Computed values

P21/m molybdenum ditelluride (001)/P21/m vanadium pentoxide (001) stack by r²SCAN+rVV10 with HSE06 band edges (remark: this method failed a lab check: a barrier's change between two metals on one substrate) → n-SBH 0.38 eV, p-SBH 2.45 eV
Ca2MnZrO6 (P21/c) by r²SCAN+U → bulk modulus divided by modulus of rigidity 1.78, longitudinal sound velocity 8.27 km/s, transverse speed of sound 4.69 km/s, Debye sound velocity v_D 5.21 km/s, Debye characteristic temperature 686 K, minimum lattice thermal conductivity κ_min 1.9 W/m·K
Ba3InS4Cl (I4/mcm) by r²SCAN+rVV10 → density of states effective mass for electrons 0.51 mₑ, conduction-band effective DOS at 300 K 9.2e+18 cm⁻³, spacing of the two lowest CBs 0.36 eV, m_h 1.2 mₑ, density-of-states mass m_d* for holes 1.2 mₑ, 300 K effective density of valence-band states N_V 3.4e+19 cm⁻³
AgPdCrO4 (Imma) by r²SCAN+U → energy above the convex hull 46 meV per atom, ρ 6.60 g cm⁻³
TaRhSn (F-43m), for T = 300 K by r2SCAN → wavenumber below which modes carry 50% of the heat in a polycrystal with 100 nm grains 93 cm^-1, wavenumber below which modes carry 90% of the heat in a polycrystal with 100 nm grains 161 cm^-1
Ta2IrCo3 (R-3m) by r2SCAN (remark: doubtful: the cells may be in different spin or electronic states, so their differences needn't come from the stated change) → frequency of the lowest Γ-point optical mode (negative values denote imaginary frequencies) 94.05 cm^-1
F-43m zinc telluride (110) with a P21/m molybdenum ditelluride (001) overlayer by r²SCAN+rVV10 (remark: this method failed a lab check: work of separation) → separation work 0.209 J/m2
La2Co3Si (R-3m) by r2SCAN → plasma energy ħω_p 3.94 eV, root-mean-square Fermi velocity 4.25 ×10⁵ m/s, product of electrical resistivity ρ and carrier mean free path λ 14.2 ×10⁻¹⁶ Ω m², lowest plasma frequency ω_p 3.56 eV, largest intraband plasma frequency 4.60 eV, ρλ product along the best axis 11.3 ×10⁻¹⁶ Ω m²
InCrCl4 (C2/c) by HSE06 → size of the largest magnetic moment inside any chromium atomic sphere 2.73 μ_B
La2Co (C2/m) by r2SCAN → ε_2 at 3 eV excluding the intraband (Drude) term 15, ε_2 at 5 eV excluding the intraband (Drude) term 5.4
half-Heusler TiIrAs by r2SCAN → averaged Ti self-IFC 206 N/m, averaged Ir self-IFC 232 N/m, averaged As self-IFC 179 N/m
IrBr3Cl (Cc) by r²SCAN+rVV10 → Ir-5d N(E_F) per eV per Ir atom 0.80, Br-4p N(E_F) per eV per Br atom 0.24, Cl-3p N(E_F) per eV per Cl atom 0.31
Cu3TaTe4 (P-43m), interstitial Te by r²SCAN+rVV10 with HSE06 band edges (remark: further charges may be stable) → ZPL energy for electron capture by the +1 charge state 1.07 eV, reorganization energy for electron capture by the q = +1 defect 0.10 eV, mean phonon energy of the q → q − 1 electron-capture transition with q = +1 15 meV, lower bound on the Huang–Rhys factor S for electron capture in charge state +1 6.4, classical NMP barrier (e⁻ capture, initial charge state +1) 2.40 eV, luminescence peak if a centre of charge +1 captures an electron radiatively 0.97 eV
lanthanum tetraphosphate (C2221) by an estimate of Ce³⁺'s light (PBEsol ΔSCF and a learned potential's force constants, scaled to measurement) → est. Ce(III) 5d-to-4f transition energy in emission 4.06 eV
metanatrolite (Na2Al2Si3O10) (C2) by HSE06 → theoretical E_g^dir 6.43 eV, theoretical electronic band gap E_g with SOC included 6.43 eV
ordered YGa2.5Al0.5 (I4/mmm) by r2SCAN → V_zz at the Y nucleus -0.70 ×10²¹ V/m², electric field gradient asymmetry η at the yttrium nucleus 0.30, V_zz at the Al nucleus 2.40 ×10²¹ V/m², electric field gradient asymmetry η at the aluminum nucleus 0.00, absolute value of eQV_zz/h at the aluminum nucleus 8.51 MHz, highest ν_NQR(Al) 2.55 MHz
MnGa2 (P4/mmm) by r²SCAN+SOC → magnetic moment per atom 0.71 Bohr magnetons per atom
AlB2N3 (P-4m2), under biaxial strain of +1% in the (001) plane by PBEsol → E(ε) − E(0) 2.648 meV per atom, direction-averaged in-plane stress σ_ip (positive for tension) 6.046 GPa
Mg14HfBi (P-6m2) by r2SCAN → average volume per atom 22.8 Å3/atom
LaPdP (P63/mmc), (10-10)-oriented surface, terminated by PdP over 2 La by r2SCAN → outward relaxation of surface Pd atoms relative to the slab center -0.19 angstrom, outward relaxation of surface P atoms relative to the slab center -0.18 angstrom
C6H8KN5O2 (C2/c) by r²SCAN+rVV10 → phonon free energy F_ph(50 K) 194 meV per atom, phonon free energy F_ph(100 K) 192 meV per atom, phonon free energy F_ph(200 K) 185 meV per atom, phonon free energy F_ph(298 K) 174 meV per atom, phonon free energy F_ph(600 K) 120 meV per atom, phonon free energy F_ph(1000 K) 9 meV per atom
MgZnV4O10 (Amm2) by r²SCAN+U → magnetic moment per atom 0.00 Bohr magnetons per atom
amorphous As33Te67 by r²SCAN+rVV10 (remark: a learned potential made the glass) → mass density 5.450 g cm⁻³, Young modulus 18.004 GPa, mean coordination 2.433, mean bond length 2.694 angstrom, ΔE_f 0.122 eV atom⁻¹
stannite-type Cu2CdSnTe4 by r²SCAN+rVV10 → minimum copper–tellurium bond distance d_min 2.57 angstrom, minimum tin–tellurium bond distance d_min 2.79 angstrom, minimum cadmium–tellurium bond distance d_min 2.82 angstrom